| formula | volume of the unit cell [Å³], lab-measured |
|---|---|
| Ba2BiYO6 (ordered perovskite, Fm-3m, Z = 4) | 629 |
| CaMg2 (P63/mmc, 12 atoms per cell, 293 K, diffraction) | 344.9 |
| CdRh2O4 (Fd-3m, Z = 8, powder, experimental value quoted from earlier work) | 663.5 |
| Ce2PdGa12 (P4/nbm, Z = 2, single crystal, 293 K, single-crystal X-ray diffraction) | 579.3 |
| Na3TaF8 (C2/c, Z = 4, 153 K, diffraction) | 589.3 |
| MgCrF6 (R-3, hexagonal axes, Z = 3, diffraction) | 295 |
| Zr2Rh (CuAl2 type, I4/mcm, 12 atoms per cell, quenched from 1000 C) | 236.3 |
| Ti (β, bcc, Im-3m, 2 atoms per cell, above 882 C) | 36.15 |